Q: What does DFT-PBEsol give for Heusler VFe2Ga?
A: The cell volume per atom is 11.2 Å3/atom.

Task: estimate the HSE06+D3 result for HfSi2N4 (space group #166).
Answer: cell volume per atom 10.5 Å3/atom

Task: estimate the SOGGA result for ordered Zr0.75Ti0.25Se2 (space group #65).
Answer: cell volume per atom 24.7 Å3/atom

As measured, Bi2O3 (P-421c) has a volume of 16.88 Å³/atom (diffraction).
Q: What does DFT (r2SCAN) give for Bi2O3 (space group #220)?
A: The cell volume per atom is 21.9 Å3/atom.

Task: estimate the CHGNet 0.3.0 (machine-learned potential) result for NaAgAl2S4 (space group #82) ((001) in-plane biaxial strain of -2%).
Answer: cell volume per atom 22.2 Å3/atom

Q: What does DFT (r2SCAN) give for MnAu4Zn3 (space group P4/mmm)?
A: The cell volume per atom is 15.8 Å3/atom.

Task: estimate the DFT-PBEsol result for Mg2In2O5 (space group #194).
Answer: cell volume per atom 13.0 Å3/atom

Task: estimate the DFT (r2SCAN) result for La4Pd3Cu (space group #25).
Answer: cell volume per atom 25.6 Å3/atom

Q: What does optB88-vdW give for HfRuSi (space group #187)?
A: The cell volume per atom is 16.2 Å3/atom.

As measured, HfRh (Pm-3m) has a volume of 16.80 Å³/atom (diffraction).
Task: estimate the optB88-vdW result for CsCl-type HfRh.
Answer: cell volume per atom 17.3 Å3/atom

Task: estimate the SCAN+rVV10 result for TiSnPtSe6 (space group #149) (at 3 gigapascals).
Answer: cell volume per atom 22.2 Å3/atom

Task: estimate the DFT-PBEsol result for Nb3CN2 (space group #8).
Answer: cell volume per atom 10.8 Å3/atom

In the lab, Nd2Ni5B4 (C2/m) shows a volume of 12.45 Å³/atom (diffraction).
Q: What does DFT (r2SCAN) give for Nd2Ni5B4 (space group #12)?
A: The cell volume per atom is 12.3 Å3/atom.

In experiments on Pb4Fe3O8Cl (P4mm) at ambient pressure, the volume is 14.70 Å³/atom (diffraction).
Q: What does DFT (r2SCAN) give for Pb4Fe3O8Cl (space group #123) (at 12 gigapascals)?
A: The cell volume per atom is 13.2 Å3/atom.

Q: What does DFT-PBEsol give for La2Sc4As2S (space group #8)?
A: The cell volume per atom is 23.1 Å3/atom.

Q: What does r2SCAN+rVV10 give for W3Se2S4 (space group #156)?
A: The cell volume per atom is 19.5 Å3/atom.